Computed values

Ga4SeS5 in Pmm2 was studied in DD-RSH-CAM with spin-orbit coupling, where its calculated minimum direct energy gap less the fundamental gap with the dielectric-dependent range-separated hybrid DD-RSH-CAM equals 0.00 eV. C$_2$VW in Pmm2, no. 25 was studied in DFT-PBEsol, where its ΔH$_f$ equals -0.17 eV atom⁻¹. Within PET-MAD-S 1.6 (machine-learned potential), Ge$_2$SiTa in R$\bar{3}$m, no. 166 (remark: doubtful: it relaxed to a cell whose proportions differ from the given one's by over 8%) is found to have a lowest zone-center optical phonon frequency (negative if imaginary) of 110.2 1/cm. Within DFT-r2SCAN, Ti2AlB2 in R-3m is found to have a mean atomic volume of 12.1 A^3/atom. Within DFT-r2SCAN, B$_4$P$_4$W$_{11}$ in P$\bar{4}$m2, no. 115 is found to have a mean atomic volume of 13.0 A^3/atom. When Ba2CaO6U (perovskite type) is measured, the formation enthalpy is -3295.8 kJ/mol (298.15 K, solution calorimetry). Ba$_2$CaO$_6$U in Fm$\bar{3}$m, no. 225 was studied in DFT-r2SCAN, where its ΔH$_f$ equals -3.37 eV atom⁻¹. Within DFT-r2SCAN, RaPt2 in Fd-3m is found to have a ΔH$_f$ of -0.69 eV atom⁻¹. L12 TiPd3 in Pm-3m (on the lattice of TiZn3) was studied in PET-OMat-S (machine-learned potential), where its lowest zone-center optical phonon frequency (negative if imaginary) equals 127.9 1/cm. HfIrSn in P$\bar{6}$2c, no. 190 was studied in DFT-PBE, where its crystal density equals 14.09 g/cm³, its energy relative to competing phases equals -56 meV atom⁻¹, its cohesive energy per atom equals 6.33 eV atom⁻¹ and its DOS at E$_F$ equals 0.43 per eV per atom. Within DFT-r2SCAN, rock-salt HfN in Fm-3m (+0.8% uniaxial strain along [110]) is found to have a lowest zone-center optical phonon frequency (negative if imaginary) of 485.6 1/cm. Within DFT-r2SCAN, Au$_3$GeTl in P4mm, no. 99 is found to have a ΔH$_f$ of 0.00 eV atom⁻¹. In experiments on CuS2Sc (P3m1), the smallest direct gap is 2.3 eV (optical absorption). CuS$_2$Sc in R$\bar{3}$m, no. 166 was studied in DFT-HSE06, where its calculated minimum vertical gap between the valence and conduction bands equals 3.18 eV. I$_4$PbSn in Pmm2, no. 25 was studied in a calculation of effective masses (r²SCAN on HSE06+D3's structure, without spin-orbit coupling), where its effective hole mass m$_h$* along the direction of smallest mass equals 0.33 mₑ, its hole effective mass in the heaviest direction equals 1.01 mₑ, its separation ΔE between the top valence band and the next lower band at the hole band edge equals 0.50 eV, its minimum CB to CB+1 separation ΔE$_{min}$ around the CBM equals 0.29 eV, its closest approach in energy of the top valence band to the next lower band around the VBM equals 0.45 eV and its magnitude of the exchange splitting of the conduction band edge equals 0.00 eV. Within r²SCAN+rVV10, LiAgPo in F-43m is found to have a shear modulus μ of 11 GPa and an elastic modulus of 31 GPa. Re$_3$Ta$_2$ in R$\bar{3}$m, no. 166 was studied in PET-OMat-S (machine-learned potential), where its mean atomic volume equals 16.2 A^3/atom. CoNi2Cu in Pmm2 was studied in EAM (force field), where its bulk modulus B equals 168 GPa. AlLaSi in I4$_1$md, no. 109 was studied in DFT-PBEsol, where its ΔH$_f$ equals -0.71 eV atom⁻¹. Within DFT-r2SCAN, InAl2As3 in P3m1 is found to have a mean atomic volume of 24.7 A^3/atom. Within r²SCAN+rVV10, Cl$_4$In$_2$Zn in Pnma, no. 62 is found to have a mean atomic volume of 28.3 A^3/atom. F$_2$O$_7$V$_8$ in P$\bar{3}$m1, no. 164 (element: V) was studied in r²SCAN+U+V, where its average linear-response Hubbard U (r2SCAN) equals 5.80 eV and its average metal–ligand intersite Hubbard V from linear response (r2SCAN) equals 0.72 eV. AsFeHSr in P4/nmm, no. 129 was studied in DFT-HSE06, where its calculated minimum vertical gap between the valence and conduction bands equals 1.24 eV. Al$_3$Ba$_3$GeH$_3$Si$_2$ in R3, no. 146 was studied in r²SCAN+D3(BJ), where its harmonic mean of the directional hole effective masses equals 1.500 mₑ. CGeSi$_4$ in P3m1, no. 156 was studied in DFT-r2SCAN, where its length of lattice vector a equals 3.656 Å and its unit cell dimension c equals 9.016 Å. As measured, ZnO (P63mc) at ambient pressure has a volume of 11.80 Å³/atom (diffraction). Within DFT (LDA), wurtzite zinc oxide (at 8 GPa) is found to have a mean atomic volume of 10.9 A^3/atom. Experimentally, CuBr (F-43m) has a volume of 23.09 Å³/atom (diffraction). Within PET-OMAD-S (machine-learned potential), copper(I) bromide in Fm$\bar{3}$m, no. 225 is found to have a mean atomic volume of 18.2 A^3/atom. Within HSE06 with charged-cell correction, 4H-SiC, doped with 10^17.5 cm⁻³ Al, grown at 1500 °C with anion share 1 is found to have an acceptor energy level of 0.213 eV. Measurements on AlNaO4Si (nepheline, P63) find a size of the birefringence of 0.004. Measurements on AlNaO4Si (nephelite, P63) find a refractive index of 1.54 (at 589 nm, single value for birefringent crystal). Within r²SCAN, of the electrons alone, at long wavelengths, AlNaO$_4$Si in P2$_1$/c, no. 14 is found to have a Δn of 0.024 and a refractive index n of 1.504. Within DFT-PBEsol, Li$_2$N$_2$Si in I4/mmm, no. 139 is found to have a static dielectric constant κ of 6.7. Within DFT-PBE, L12 TiAl3 in Pm-3m (remark: doubtful: the cell and its end members may not have kept one structure) is found to have a mixing energy relative to Al and Ti in the Fm$\bar{3}$m structure of -390.5 meV atom⁻¹. Within PET-OMAD-S (machine-learned potential), Au$_3$CsS$_2$ in P$\bar{3}$m1, no. 164 is found to have a ΔH$_f$ of -0.45 eV atom⁻¹. Within HSE06+D3, O$_6$UW in R$\bar{3}$, no. 148 is found to have a mean atomic volume of 14.2 A^3/atom. In the lab, SrCl2 (Fm-3m) at ambient pressure shows a C11 of 70.2 GPa, a C12 of 16.4 GPa (195 K, ultrasonic pulse echo) and a C44 of 9.72 GPa (195 K, ultrasonic pulse echo). In the lab, SrCl2 (fluorite, Fm-3m) at ambient pressure shows a shear modulus of 16.1 GPa. Within DFT-PBEsol, fluorite-type SrCl2 in Fm-3m (at 0.5 GPa) is found to have an arithmetic mean of the Voigt and Reuss shear moduli of 15.30 GPa, a Young's modulus (Voigt–Reuss–Hill average) of 40.78 GPa, a second-order elastic constant C$_{11}$ of 75.92 GPa, a second-order elastic constant C$_{12}$ of 22.88 GPa and a second-order elastic constant C$_{44}$ of 10.41 GPa.